Computed values

| Compound | Symmetry | Case | experimental value | Method | Result |
|---|---|---|---|---|---|
| Yb2PtS4 | Cmmm | - | - | r²SCAN+U | E(trivalent) − E(divalent) -0.16 eV per ion; volumetric shrinkage −ΔV/V on valence change from 2+ to 3+ 10.4 % |
| Na2BeF4 | R-3 | - | Na2BeF4 (P21/c): volume = 12.51 Å³/atom (diffraction) | r²SCAN+rVV10 | atomic volume 12.4 Å³/atom |
| vacancy-ordered double perovskite Rb2PtCl6 | - | - | volume = 26.82 Å³/atom (diffraction) | PET-OMat-S (machine-learned potential) | atomic volume 29.8 Å³/atom |
| InSe | - | two-dimensional structure, 2L, θ = 180°, Se atop Se | - | PET-OMAD-S+D3(BJ) (machine-learned potential) | bilayer E_bind per unit area 0.322 J m⁻² |
| Sn3S2Se4 | R3 | - | - | PET-OMat-S+D3(BJ) (machine-learned potential) | lowest optical phonon frequency at Γ (imaginary shown as negative) 63.24 cm^-1 |
| V4MoP4 | I4/m | - | - | the learned potential PET-OMATPES, at its own relaxed structure and not DFT's | volume after relaxation with a machine learning potential 14.53 Å³/atom; formation energy from a machine learning potential at its own optimized geometries -0.766 eV atom⁻¹; MLIP energy above competing phases (MLIP-relaxed structures) 101 meV per atom |
| HP-Bi2O3 | P31c | - | Bi2O3 (P21/c): refractive index = 2.48 (at 580 nm) | r²SCAN, of the electrons alone, at long wavelengths | Δn 0.020; RI 2.590 |
| VRe3 | Ama2 | non-spin-polarized | - | DFT-PBE | mass density 17.20 g/cc; atomisation energy per atom 7.34 eV atom⁻¹; density of states at the Fermi level 0.97 per eV per atom |
| Cu4TiS4 | P-43m | (100) surface | - | r²SCAN+rVV10 | surface ionisation energy I at the semilocal level 5.17 eV; surface semilocal EA 3.56 eV |
| CaOs2Si2 | I4/mmm | - | - | DFT-PBEsol | ρ(300 K) for 8 nm × 8 nm wire 27.8 μΩ cm |
| YbNiH3 | Pm-3m | - | - | the Hubbard-I limit (on PBEsol, with multiplets scaled to measurement) | f-ion valence in the Hubbard-I approximation 2 |
| Sn5Si7 | Cm | - | - | DFT (LDA) | calculated band gap 0.00 eV |